Calculated properties

compound, space group, case, functional, remark, result, experiment
BiSbSeTe2, R3m, -, RPBE+D3, -, C13 17.97 GPa; C33 29.40 GPa; C44 22.65 GPa; Poisson's ratio (Voigt–Reuss–Hill average) 0.229, -
B2NP, P-4m2, -, GGA-PBEsol, -, C13 125.1 GPa; C33 477.2 GPa; C44 239.8 GPa; Poisson's ratio (Voigt–Reuss–Hill average) 0.155; estimated Vickers hardness (empirical correlation) 32.05 GPa; polycrystalline longitudinal elastic wave velocity vl 12.66 km s⁻¹, -
MgCaO2, R-3m, -, GGA-PBEsol, -, "C13 68.02 GPa; C33 274.8 GPa; C44 89.77 GPa; Poisson's ratio (Voigt–Reuss–Hill average) 0.231; polycrystalline longitudinal elastic wave velocity vl 8.420 km s⁻¹; speed of sound (shear waves, polycrystal) 4.978 km s⁻¹", -
defect chalcopyrite HgGa2Te4, I-4, -, GGA-PBEsol, -, "C13 25.49 GPa; C33 47.69 GPa; C44 25.39 GPa; Poisson's ratio (Voigt–Reuss–Hill average) 0.260; polycrystalline longitudinal elastic wave velocity vl 2.909 km s⁻¹; speed of sound (shear waves, polycrystal) 1.657 km s⁻¹", -
tetra-auricupride (CuAu), -, under 6 GPa pressure, GGA-PBEsol, -, "C13 193.6 GPa; C33 211.1 GPa; C44 88.77 GPa; Poisson's ratio (Voigt–Reuss–Hill average) 0.400; polycrystalline longitudinal elastic wave velocity vl 4.073 km s⁻¹; speed of sound (shear waves, polycrystal) 1.663 km s⁻¹", -
ordered In0.25Ga0.75P, P-4m2, -, GGA-PBEsol, -, C13 58.16 GPa; C33 123.9 GPa; C44 58.68 GPa; Poisson's ratio (Voigt–Reuss–Hill average) 0.256; estimated Vickers hardness (empirical correlation) 6.973 GPa; polycrystalline longitudinal elastic wave velocity vl 5.688 km s⁻¹, -
NbTiCN, P4/mmm, -, r²SCAN+D3(BJ), -, "C13 136.9 GPa; C33 687.9 GPa; C44 183.2 GPa; Poisson's ratio (Voigt–Reuss–Hill average) 0.218; polycrystalline longitudinal elastic wave velocity vl 9.420 km s⁻¹; speed of sound (shear waves, polycrystal) 5.655 km s⁻¹", "NbTiCN (alloy, Fm-3m): Poisson's ratio = 0.22 (sound velocity)"
WP, I41md, -, GGA-PBEsol, -, "C13 187.7 GPa; C33 347.9 GPa; C44 116.6 GPa; Poisson's ratio (Voigt–Reuss–Hill average) 0.295; polycrystalline longitudinal elastic wave velocity vl 5.852 km s⁻¹; speed of sound (shear waves, polycrystal) 3.155 km s⁻¹", -
Al5MoAgTi, P4/mmm, -, GGA-PBEsol, -, C13 85.75 GPa; C33 211.7 GPa; C44 86.23 GPa; maximum local spin moment 0.463 μ_B; Poisson's ratio (Voigt–Reuss–Hill average) 0.250; polycrystalline longitudinal elastic wave velocity vl 6.651 km s⁻¹, -
W2Ti, I4/mmm, -, GGA-PBEsol, -, "C13 167.0 GPa; C33 340.2 GPa; C44 50.84 GPa; Poisson's ratio (Voigt–Reuss–Hill average) 0.370; polycrystalline longitudinal elastic wave velocity vl 4.623 km s⁻¹; speed of sound (shear waves, polycrystal) 2.097 km s⁻¹", -
Ti2CO, R-3m, -, GGA-PBEsol, -, C13 146.1 GPa; C33 413.1 GPa; C44 152.1 GPa; free-carrier plasma energy averaged over all directions 5.906 eV; unscreened plasma energy in the basal plane 6.749 eV; ωp ∥ c 3.682 eV, -
zinc monoxide, -, -, GGA-PBEsol, -, "C13 112.0 GPa; C33 216.3 GPa; C44 35.28 GPa; Poisson's ratio (Voigt–Reuss–Hill average) 0.377; polycrystalline longitudinal elastic wave velocity vl 5.903 km s⁻¹; speed of sound (shear waves, polycrystal) 2.624 km s⁻¹", "C13 = 106.1 GPa (wurtzite, 298 K), C33 = 211 GPa, C44 = 42 GPa (wurtzite), Poisson's ratio = 0.358 (hexagonal, 293 K, polycrystal average from single-crystal data), longitudinal speed of sound = 6.4 km/s (300 K), transverse speed of sound = 2.857 km/s (wurtzite, single crystal, 298 K, Hill average from single-crystal constants, ultrasonic pulse)"
Zn2HgSSe2, I-4m2, -, GGA-PBEsol, -, "C13 54.84 GPa; C33 84.51 GPa; C44 31.88 GPa; Poisson's ratio (Voigt–Reuss–Hill average) 0.337; polycrystalline longitudinal elastic wave velocity vl 3.918 km s⁻¹; speed of sound (shear waves, polycrystal) 1.942 km s⁻¹", -
HgMg2SeTe2, I-4m2, -, GGA-PBEsol, -, "C13 35.81 GPa; C33 44.80 GPa; C44 19.08 GPa; Poisson's ratio (Voigt–Reuss–Hill average) 0.354; polycrystalline longitudinal elastic wave velocity vl 3.369 km s⁻¹; speed of sound (shear waves, polycrystal) 1.601 km s⁻¹", -
wurtzite boron monoarsenide, -, -, GGA-PBEsol, -, C13 28.46 GPa; C33 375.5 GPa; C44 107.0 GPa; Poisson's ratio (Voigt–Reuss–Hill average) 0.149; estimated Vickers hardness (empirical correlation) 19.58 GPa; polycrystalline longitudinal elastic wave velocity vl 7.760 km s⁻¹, "BAs (F-43m): Knoop hardness = 19 GPa; BAs (cubic, F-43m): Poisson's ratio = 0.22"
GaSrGeH, P3m1, -, GGA-PBEsol, -, "C13 23.38 GPa; C33 66.06 GPa; C44 42.73 GPa; Poisson's ratio (Voigt–Reuss–Hill average) 0.181; polycrystalline longitudinal elastic wave velocity vl 4.602 km s⁻¹; speed of sound (shear waves, polycrystal) 2.873 km s⁻¹", -
MoTaC2, P-3m1, -, GGA-PBEsol, -, C13 252.1 GPa; C33 680.4 GPa; C44 235.1 GPa; free-carrier plasma energy averaged over all directions 4.958 eV; unscreened plasma energy in the basal plane 5.048 eV; ωp ∥ c 4.771 eV, -
Ti, P6/mmm, -, AM05, -, "C13 55.33 GPa; C33 261.3 GPa; C44 57.01 GPa; Poisson's ratio (Voigt–Reuss–Hill average) 0.266; polycrystalline longitudinal elastic wave velocity vl 6.507 km s⁻¹; speed of sound (shear waves, polycrystal) 3.673 km s⁻¹", "C13 = 60.8 GPa (300 K, measured polycrystal stiffness), C33 = 228.4 GPa (300 K, measured polycrystal stiffness), C44 = 70.5 GPa (300 K, measured polycrystal stiffness); Ti (P63/mmc): longitudinal speed of sound = 6.07 km/s (polycrystal, 295 K); Ti (hcp, P63/mmc): Poisson's ratio = 0.34; Ti (phase not stated): transverse speed of sound = 3125 m/s (polycrystal, 293 K, isotropic, unbounded solid)"
PtCu2W, P4/mmm, -, r²SCAN, -, C13 198.3 GPa; C33 204.3 GPa; C44 39.61 GPa; free-carrier plasma energy averaged over all directions 5.467 eV; unscreened plasma energy in the basal plane 6.234 eV; ωp ∥ c 3.458 eV, -
ordered Ge0.5Si0.5C, P-4m2, uniaxially strained by +1% along [001], GGA-PBEsol, -, C13 119.9 GPa; C33 355.8 GPa; C44 210.2 GPa; energy relative to the unstrained structure 0.941 meV/atom; axial stress under uniaxial loading (tensile positive) 2.911 GPa; Poisson's ratio (Voigt–Reuss–Hill average) 0.174, -
hexagonal trisodium antimonide, P63/mmc, -, GGA-PBEsol, -, "C13 4.69 GPa; C33 48.10 GPa; C44 8.63 GPa; Poisson's ratio (Voigt–Reuss–Hill average) 0.243; polycrystalline longitudinal elastic wave velocity vl 3.701 km s⁻¹; speed of sound (shear waves, polycrystal) 2.157 km s⁻¹", -
AgScS2, P3m1, -, GGA-PBEsol, -, "C13 65.12 GPa; C33 126.7 GPa; C44 13.81 GPa; Poisson's ratio (Voigt–Reuss–Hill average) 0.376; polycrystalline longitudinal elastic wave velocity vl 4.927 km s⁻¹; speed of sound (shear waves, polycrystal) 2.195 km s⁻¹", -
AlB2-type lutetium diboride, -, -, r²SCAN, doubtful, C13 76.34 GPa, -
Hf2CN, P4/mmm, -, LDA, -, "C13 114.1 GPa; C33 634.0 GPa; C44 186.1 GPa; Poisson's ratio (Voigt–Reuss–Hill average) 0.204; polycrystalline longitudinal elastic wave velocity vl 6.443 km s⁻¹; speed of sound (shear waves, polycrystal) 3.929 km s⁻¹", -
calcite lutetium orthoborate, R-3c, -, GGA-PBEsol, -, "C13 111.2 GPa; C33 171.7 GPa; C44 69.28 GPa; Poisson's ratio (Voigt–Reuss–Hill average) 0.314; polycrystalline longitudinal elastic wave velocity vl 5.939 km s⁻¹; speed of sound (shear waves, polycrystal) 3.093 km s⁻¹", -
AlB2-type NbB2, P6/mmm, -, GGA-PBEsol, -, C13 196.2 GPa; C33 461.5 GPa; C44 238.9 GPa; free-carrier plasma energy averaged over all directions 8.502 eV; unscreened plasma energy in the basal plane 8.366 eV; ωp ∥ c 8.768 eV, -
GaBP2, P-4m2, -, optB88-vdW, -, C13 64.45 GPa; C33 216.5 GPa; C44 96.74 GPa; Poisson's ratio (Voigt–Reuss–Hill average) 0.199; estimated Vickers hardness (empirical correlation) 12.36 GPa; polycrystalline longitudinal elastic wave velocity vl 7.657 km s⁻¹, -
Sr2AsBr, R-3m, -, WC, -, "C13 21.68 GPa; C33 42.54 GPa; C44 20.83 GPa; Poisson's ratio (Voigt–Reuss–Hill average) 0.251; polycrystalline longitudinal elastic wave velocity vl 3.698 km s⁻¹; speed of sound (shear waves, polycrystal) 2.131 km s⁻¹", -
MoWB, P3m1, -, r²SCAN, -, C13 179.9 GPa; C33 538.2 GPa; C44 170.5 GPa; free-carrier plasma energy averaged over all directions 5.600 eV; unscreened plasma energy in the basal plane 5.070 eV; ωp ∥ c 6.534 eV, -
WC-type molybdenum monophosphide, -, -, GGA-PBEsol, -, "C13 166.6 GPa; C33 517.8 GPa; C44 183.5 GPa; Poisson's ratio (Voigt–Reuss–Hill average) 0.246; polycrystalline longitudinal elastic wave velocity vl 7.619 km s⁻¹; speed of sound (shear waves, polycrystal) 4.424 km s⁻¹", -
PdLi, P-6m2, -, GGA-PBEsol, -, "C13 40.25 GPa; C33 138.4 GPa; C44 23.81 GPa; Poisson's ratio (Voigt–Reuss–Hill average) 0.317; polycrystalline longitudinal elastic wave velocity vl 4.548 km s⁻¹; speed of sound (shear waves, polycrystal) 2.356 km s⁻¹", -
Os, P63/mmc, -, GGA-PBEsol, -, "C13 250.1 GPa; C33 891.8 GPa; C44 272.5 GPa; Poisson's ratio (Voigt–Reuss–Hill average) 0.239; polycrystalline longitudinal elastic wave velocity vl 6.000 km s⁻¹; speed of sound (shear waves, polycrystal) 3.512 km s⁻¹", "C13 = 217.8 GPa (single crystal, 300 K), C33 = 819.9 GPa (single crystal, 300 K), C44 = 270 GPa (single crystal), Poisson's ratio = 0.25 (hcp), longitudinal speed of sound = 5750 m/s, or 5.75 km/s (polycrystal, 293 K), transverse speed of sound = 3340 m/s (hcp)"